Calculated properties

Compound & Space group & System & Method & Remark & Result & observed \\
\hline
MnIn & P6/mmm & +2% uniaxial strain along [11-20] & r2SCAN & - & DOS near E$_F$ (about ±0.2 eV) 0.482 states/eV per atom; spin polarization near the Fermi level -39.65 %; maximum spin magnetic moment on a single atom 3.936 μ_B; ΔE vs. the undeformed cell 2.990 meV per atom; uniaxial tensile stress (negative in compression) 2.191 GPa & - \\
Lu3SeS2 & P-3m1 & - & r2SCAN & - & lowest principal value of ρ$_e$-ph at 300 K from the r2SCAN functional 49.48 μΩ·cm; resistivity anisotropy ρ$_{max}$/ρ$_{min}$ (r2SCAN) 1.10; phonon-limited resistivity at 77 K from the Ziman formula (r2SCAN) 11.17 μΩ·cm; r2SCAN phonon-limited TCR at 300 K 0.345 % per K; electron transport lifetime τ$_{tr}$ at 300 K (Drude model, r2SCAN) 3.2 fs; intraband plasma energy at the r2SCAN level 5.44 eV & - \\
MgBe2F6 & C2/c & - & HSE06 & - & calculated direct gap E$_g$^dir 10.36 eV; calculated band gap with SOC 10.34 eV & - \\
MnCoIr2 & I-4m2 & - & r2SCAN & - & interband part of Im ε(ω) at a photon energy of 0.5 eV 122; interband part of Im ε(ω) at a photon energy of 0.75 eV 86; interband part of Im ε(ω) at a photon energy of 1 eV 58; interband part of Im ε(ω) at a photon energy of 1.25 eV 50; interband part of Im ε(ω) at a photon energy of 1.5 eV 44; interband part of Im ε(ω) at a photon energy of 2 eV 34 & - \\
Ba2SrO3 & P-3m1 & - & r2SCAN & - & ν of the strongest IR band 140 1/cm; I$_{IR}$ of the strongest band 2700 km/mol; sum of infrared (IR) band intensities 4280 km/mol; highest infrared-active longitudinal optical mode frequency 427 1/cm & - \\
ScNbCr$_4$ & F-43m & - & r2SCAN & - & elastic constant C$_{11}$ 128 GPa; elastic constant C$_{12}$ 21.3 GPa; elastic constant C$_{44}$ 66.4 GPa & - \\
MnPtSbO6 & C2/c & at 600 K & r²SCAN+U & - & a-axis phonon thermal conductivity κ$_{ph}$ 6.9 W m⁻¹ K⁻¹; b-direction phonon thermal conductivity k$_{ph}$ 7.0 W m⁻¹ K⁻¹; c-axis lattice thermal conductivity 3.6 W m⁻¹ K⁻¹ & - \\
Ga$_2$TeS$_2$ & I4$_1$md & Ni$_{\mathrm{Ga}}$ defect & r²SCAN+rVV10 with HSE06 band edges & - & zero-phonon line energy E$_{ZPL}$ for capture of an electron by the defect with charge 0 2.19 eV; lattice relaxation energy for electron capture by the 0 charge state 0.25 eV; avg. phonon energy (e⁻ capture at q = 0) 30 meV; lower bound on the Huang–Rhys factor S for electron capture in charge state 0 8.5; classical CC-diagram barrier to nonradiative electron trapping by a defect of charge 0 3.70 eV; E$_{em}$ (radiative e⁻ capture, initial charge 0) 1.94 eV & - \\
Mn & R3c & - & r2SCAN & - & partial DOS of Mn 3d states at E$_F$ per eV and Mn atom 0.45 & - \\
Ti$_2$CBi & Pmmn & - & r²SCAN+rVV10 & - & spectral reflectance R(λ) at 450 nm 48 %; spectral reflectance R(λ) at 550 nm 48 %; spectral reflectance R(λ) at 633 nm 46 %; spectral reflectance R(λ) at 650 nm 47 % & - \\
BNTe$_3$ & P321 & - & r²SCAN+rVV10 & - & volume 24.8 A^3/atom & - \\
Er(SeO$_3$)Cl & Pnma & at 600 K & r2SCAN & - & third-order anharmonic force in classically sampled thermal configurations as a percent of the harmonic force 22; percent of heat-carrying phonon scattering due to four-phonon processes 33; percentage of lattice thermal conductivity from wave-like tunnelling 28 & - \\
BaSrCuO$_3$ & Imm2 & - & r2SCAN & - & dE_g/dP 0.6 meV/GPa; calculated volumetric deformation potential of the energy gap -0.06 eV; calculated rate of change of the minimum vertical gap with the natural logarithm of volume -0.13 eV; fractional change in magnetic moment per fractional change in volume 0.09; bulk modulus B 97.3 GPa & - \\
CaIrO3-type Fe$_2$O$_3$ & - & - & r²SCAN+U & - & dE_g/dP -14.5 meV/GPa; calculated volumetric deformation potential of the energy gap 2.77 eV; fractional change in magnetic moment per fractional change in volume 0.14; bulk modulus B 191 GPa & Fe2O3 (hematite, R-3c): bulk modulus = 207 GPa \\
defect chalcopyrite ZnAl$_2$Te$_4$ & - & - & r²SCAN+rVV10 and r²SCAN & - & largest longitudinal piezoelectric stress constant 0.08 C/m²; largest longitudinal piezoelectric charge coefficient 1.2 pC/N; highest shear-mode piezoelectric charge coefficient 2.5 pC/N; absolute value of the hydrostatic piezoelectric modulus d$_h$ 0.0 pC/N; maximum g$_{33}$ over all directions 14.4 mV m/N; maximum piezoelectric coupling k² for the thickness mode 0.1 % & - \\
alpha-quartz SiO$_2$ & P3$_2$21 & C$_{\mathrm{Si}}$–Cu$_{\mathrm{i}}$ & r2SCAN & C_Si–Cu_i can rearrange into a lower defect & (2+/+) CTL above the VBM 1.15 eV; (+/0) CTL above the VBM 3.64 eV & - \\
LaAl$_4$(001) & I4/mmm & top layer a half-occupied layer of La, then Al & r2SCAN & - & specific surface energy 1.04 J/m2 & - \\
InSnO$_2$F & P4mm & - & r2SCAN & - & ordinary refractive index 2.146; n (E ∥ c) 2.064 & - \\
Nb$_4$NiGa & P4/mcc & - & anisotropic Eliashberg theory in r²SCAN & - & anisotropic Eliashberg Tc with the r2SCAN functional (incl. SOC correction, if any) 4.0 K & - \\
C$_4$H$_5$O$_3$F$_3$ & P-1 & - & r²SCAN+rVV10 & - & volume 9.3 A^3/atom & volume = 9.98 Å³/atom (100 K, diffraction) \\
CdFeSn(PO$_4$)$_3$ & R3c & - & r²SCAN+U & - & EFG tensor eigenvalue V$_{zz}$ for Cd -8.64 ×10²¹ V/m²; asymmetry parameter η of the Cd EFG tensor 0.00; EFG tensor eigenvalue V$_{zz}$ for Fe 0.76 ×10²¹ V/m²; asymmetry parameter η of the Fe EFG tensor 0.00; EFG tensor eigenvalue V$_{zz}$ for Sn 0.60 ×10²¹ V/m²; asymmetry parameter η of the Sn EFG tensor 0.00 & - \\
LaCoBN & P4/nmm & - & r2SCAN & - & mean atoms-in-molecules (AIM) charge on La 1.73 e; mean atoms-in-molecules (AIM) charge on Co -0.17 e; mean atoms-in-molecules (AIM) charge on B 0.41 e; mean atoms-in-molecules (AIM) charge on N -1.98 e & - \\
Sc$_5$Rh$_2$ & C2/c & - & r2SCAN & - & λ$_{dip}$ (reflectance) 480 nm; reflectance at the local minimum of the reflection spectrum 40 % & - \\
Al$_2$S$_2$Te & I4$_1$md & - & r2SCAN & - & Debye temperature derived from elastic moduli 301.1 K & - \\
Ti$_6$Al$_2$N & P-3m1 & - & HSE12s & - & calculated VBM–CBM gap 0.00 eV & - \\
Y$_5$Ni$_{19}$ & R-3m & - & r2SCAN & - & magnetic moment per atom 0.23 μB per atom & - \\
Rb$_2$MnF$_4$ & I4/mmm & - & rMS-RPBEl & not the ground state & volume 19.6 A^3/atom & - \\
La$_5$RuSn$_2$ & Pbam & - & r2SCAN & - & partial DOS of La 5d states at E$_F$ per eV and La atom 1.00; partial DOS of La 4f states at E$_F$ per eV and La atom 0.078; partial DOS of Ru 4d states at E$_F$ per eV and Ru atom 0.25; partial DOS of Sn 5s states at E$_F$ per eV and Sn atom 0.006; partial DOS of Sn 5p states at E$_F$ per eV and Sn atom 0.20 & - \\
Zr$_3$Ti$_2$Ir$_3$ & P6$_3$/mcm & Fe$_{\mathrm{Ir}}$ defect, 16.7% Fe & WC & - & DOS near E$_F$ (about ±0.4 eV) 1.020 states/eV per atom & - \\
SrYCuTeS$_2$ & Cmcm & holes in the valence band & HSE06+SOC & - & peak relaxation-time-normalized power factor at 300 K 10 ×10¹⁰ W/(m K² s); peak relaxation-time-normalized power factor at 600 K 19 ×10¹⁰ W/(m K² s); peak relaxation-time-normalized power factor at 900 K 27 ×10¹⁰ W/(m K² s) & - \\
Ti$_4$N$_3$ & I4/mmm & - & PET-MAD-S 1.6 (machine-learned potential) & - & Hill-averaged shear modulus G$_H$ 139.1 GPa; E$_{VRH}$ 343.5 GPa; c$_{11}$ 448.1 GPa; c$_{12}$ 100.8 GPa; c$_{13}$ 105.6 GPa; c$_{33}$ 420.8 GPa & - \\
YGaSn$_2$ & P4/mmm & - & r2SCAN & - & partial DOS of Y 4d states at E$_F$ per eV and Y atom 0.37; partial DOS of Ga 4s states at E$_F$ per eV and Ga atom 0.055; partial DOS of Ga 4p states at E$_F$ per eV and Ga atom 0.20; partial DOS of Sn 5s states at E$_F$ per eV and Sn atom 0.066; partial DOS of Sn 5p states at E$_F$ per eV and Sn atom 0.29 & - \\